r2SCAN+U run on Co2La7SrLiO16 [P1, no. 1] finished: average Bader charge of Li = 0.89 e, average Bader charge of Sr = 1.59 e, average Bader charge of La = 2.11 e, average Bader charge of Co = 1.60 e, average Bader charge of O = -1.28 e
hybrid DFT (HSE06) run on Cu2In3 [P-3m1], on the lattice of Ni2In3 finished: lowest optical phonon frequency at Γ (imaginary shown as negative) = 91.44 1/cm
DFT (r2SCAN) run on AgPt5 [P-62m, no. 189] finished: lowest optical phonon frequency at Γ (imaginary shown as negative) = 43.54 1/cm
r2SCAN + SOC run on Ca2MgN2 [P21/c] finished: valence-band spin-splitting energy = 0.00 meV, coefficient α of the SOC-induced valence-band spin splitting = 0.00 eV Å, CB spin splitting = 0.00 meV, k-linear conduction-band spin-splitting coefficient = 0.00 eV Å
PBEsol+SOC run on USSe [Pnma, no. 62], +1.5% uniaxial strain along [100] finished: magnetization M = 0.52 Bohr magnetons per atom [experimental value: unstrained USSe (Pnma): saturation moment per atom = 0.3633 μB (2 K, SQUID magnetometry)]
DFT (r2SCAN) run on Ti2CrTl2S6 [P-1, no. 2] finished: average Bader charge of Tl = 0.66 e, average Bader charge of Cr = 1.41 e, average Bader charge of Ti = 1.81 e, average Bader charge of S = -1.06 e
DFT (r2SCAN) run on LuBi(BO3)2 [R-3], self-trapped hole finished: polaron self-trapping energy = 0.60 eV, Et − Ev = 1.51 eV, strain energy of the distorted lattice = 0.91 eV
HSE06 + SOC run on HgAg2GeTeSe3 [Cm, no. 8] finished: maximum hole effective mass over all directions = 2.8 m₀, mdh* = 0.43 m₀, effective valence band density of states (300 K) = 7.1e+18 cm^-3
r2SCAN+rVV10 run on Ga2GeSe6 [C2/c, no. 15] finished: size of the Ge NMR quadrupolar coupling CQ = 31.0 MHz, highest pure quadrupole resonance frequency of germanium = 5.07 MHz
DFT (r2SCAN) run on InAg2Sc2 [P4/mbm, no. 127] finished: real dielectric function ε1(633 nm) = -0.47, ε″(633 nm) = 19
PBEsol+SOC run on AgCaN [P42/mmc, no. 131] finished: calculated band-gap energy = 0.27 eV
r2SCAN+rVV10 run on ordered Ga0.2Al0.8Sb [Imm2, no. 44] finished: incompressibility K = 57.1 GPa
r2SCAN+U+rVV10 run on Tl2Cu3AsF12 [R-3m, no. 166] finished: density of states at the Fermi level = 0.37 per eV per atom
r2SCAN+rVV10 run on Ca3Bi2 [P-3m1], at 600 K finished: κ_lat = 0.99 W/(m·K), isotopically pure κph = 0.99 W/(m·K), phonon thermal conductivity κph in grains of size 100 nm = 0.77 W/(m·K), phonon thermal diffusivity Dph = 0.84 mm²/s, constant-volume volumetric heat capacity ρc_v = 1.17 MJ/(m³ K), mode-heat-capacity-weighted average anharmonic linewidth as a percentage of frequency = 7.9
DFT (r2SCAN) run on Pt8Rh2Co [C2/m, no. 12] finished: Co 3d electron count per atom (filled states) = 7.5, centre of gravity of the occupied Co 3d states with respect to the Fermi energy = -2.80 eV, Rh 4d electron count per atom (filled states) = 8.2, centre of gravity of the occupied Rh 4d states with respect to the Fermi energy = -2.74 eV, Pt 5d electron count per atom (filled states) = 8.9, centre of gravity of the occupied Pt 5d states with respect to the Fermi energy = -3.58 eV
DFT (r2SCAN) run on (001)-oriented Cu2ScYAs4 surface [P4mm, no. 99], terminated by Sc over As finished: WF = 2.64 eV